First-principles data

We ran B1WC on chalcopyrite CuSe$_2$Tl and found that its volume is 24.8 Å³/atom. Experimentally, CuSe2Tl (I-42d) has a volume of 24.81 Å³/atom (diffraction).
We ran DFT-r2SCAN on AsCa$_5$Si$_2$ (#140) and found that its shear modulus is 34.3 GPa, its Young's modulus is 82.1 GPa, its Poisson ratio is 0.20, its density is 2.62 g/cm³, its hydrostatic bulk modulus is 44.3 GPa and its universal anisotropy index is 0.22.
We ran DFT-r2SCAN on Mg$_3$N$_3$Sc (#1) and found that its calculated least direct gap is 1.39 eV.
When Zn$_2$SnO$_4$ (zinc orthostannate) (#65) is calculated with SCAN+rVV10 (remark: doubtful: it includes the strain energy of another functional's geometry), the formation energy is -1.74 eV/atom.
We ran DFT-r2SCAN on Pd$_6$Zn$_5$ (#71) and found that its resistivity times mean free path along worst axis is 17.8 ×10⁻¹⁶ Ω m².
We ran MACE-MPA-0 (machine-learned potential) on As$_4$BeSi$_2$Zn (#5) and found that its formation energy is -0.19 eV/atom.
We ran DFT-r2SCAN on AsHf$_2$NiP (#194) and found that its nearest neighbours (Ni–P) is 2.17 Å and its nearest neighbours (Hf–As) is 2.67 Å.
We ran r2SCAN+U on Cl$_6$NaNpTl$_2$ (#12) and found that its volume is 30.5 Å³/atom.
When AuAg4In (P3m1) is calculated with PET-OMAD-S (machine-learned potential), the bulk modulus is 106 GPa.
When KYb2F7 (Cmmm) is calculated with r2SCAN shifted to the HSE06 gap, the refractive index at long wavelengths is 1.39, the electronic permittivity is 1.94, the refractive index at 589 nm is 1.40, the birefringence at long wavelengths is 0.001, the birefringence at 589 nm is 0.001 and the Abbe number is 150.
When N$_4$WZn$_3$ (#121) is calculated with DFT-r2SCAN, the electron mass (in the ab plane) is 0.51 m_e and the electron mass (along c) is 6.4 m_e.
We ran HSE06 with spin–orbit coupling on p-type transport in In$_3$S$_6$Sb (#11) and found that its Seebeck coefficient at 300 K (doping 1e+18 per cm³) is 626 μV/K, its Seebeck coefficient at 300 K (doping 1e+19 per cm³) is 428 μV/K, its Seebeck coefficient at 300 K (doping 1e+20 per cm³) is 234 μV/K and its Seebeck coefficient at 300 K (doping 1e+21 per cm³) is 67 μV/K.